In the laboratory, FeSi (cubic B20 (FeSi type), P213, 8 atoms per cell, powder X-ray diffraction with Rietveld refinement) shows a unit cell volume of 90.38 Å³.
According to lab measurements, NdNiO3 (Pnma, Z = 4, diffraction) has a unit cell volume of 220.7 Å³.
According to lab measurements, Zr6CoSb2 (P-62m, Z = 1, polycrystal, powder XRD) has a unit cell volume of 190.4 Å³.
According to lab measurements, NdMgSn (I4/mmm, Z = 4, powder X-ray diffraction) has a unit cell volume of 322.9 Å³.
In the laboratory, YFe4Cu3O12 (Im-3, 40 atoms per cell, 300 K, diffraction) shows a unit cell volume of 390.2 Å³.
According to lab measurements, Na3Sr3GaSb4 (hexagonal, P63mc, 22 atoms per cell) has a unit cell volume of 708 Å³.
In the laboratory, Mg3Al2Si3O12 (Ia-3d, 160 atoms per cell, diffraction) shows a unit cell volume of 1504 Å³.
According to lab measurements, ZrTe5 (Cmcm, 24 atoms per cell) has a unit cell volume of 795.1 Å³.
According to lab measurements, Pt3Zn (L1_2, Pm-3m, Z = 1, below about 800 C) has a unit cell volume of 59 Å³.
In the laboratory, Ag2O (cuprite, Pn-3m, Z = 2) shows a unit cell volume of 103.2 Å³.
According to lab measurements, Ga2TeH2SO9 (P21/m, 30 atoms per cell, 100 K, diffraction) has a unit cell volume of 338.2 Å³.
In the laboratory, GaN5O14 (C2, 40 atoms per cell, 173 K, diffraction) shows a unit cell volume of 511.2 Å³.